1. RaCaSn (space group Pnma): DFT (r2SCAN) V/N 40.0 Å³/atom
2. Ba2CrOsO6 (space group Fm-3m): DFT (r2SCAN) V/N 12.7 Å³/atom
3. Mn5Si3-type Zr5Si3 (space group P6_3/mcm): PET-OMat (a learned potential that was trained on PBE), at its own relaxed structure and not DFT's V/N 19.4 Å³/atom [expt.: volume = 18.71 Å³/atom (diffraction)]
4. IrRhZnGa (space group F-43m), biaxial ε∥ = -1.5%, (110) plane: hybrid DFT (HSE06) V/N 13.2 Å³/atom
5. Sr3ZnAl4O10 (space group Pca21): DFT (r2SCAN) V/N 13.8 Å³/atom
6. SiGe (space group P6_3mc), biaxial ε∥ = +1%, (10-10) plane: hybrid DFT (HSE06) V/N 21.7 Å³/atom
7. Ba3Sc2Cu2O5S2 (space group I4/mmm): MACE-MPA-0 (machine-learned potential) V/N 17.0 Å³/atom
8. MnAg4Au5 (space group P4/mmm): DFT (r2SCAN) V/N 17.4 Å³/atom